First-principles data

Task: estimate the r2SCANh result for Ba2Cu2ThS5 [C2/m, No. 12].
Answer: calculated energy band gap 1.73 eV
When Ba2Cu2ThS5 (C2/m) is measured, the band gap is 1.86 eV (single crystal, single-crystal optical measurement).

Q: What does PBEsol give for La5DyAl2 [Amm2, No. 38] (remark: 4f levels left out)?
A: The calculated energy band gap is 0.00 eV.

Task: estimate the r2SCAN+rVV10 result for CaY2Te4 [P2/m, No. 10].
Answer: calculated energy band gap 0.89 eV

Q: What does HSE06 give for HgBe3Te4 [I-42m, No. 121]?
A: The calculated energy band gap is 1.94 eV.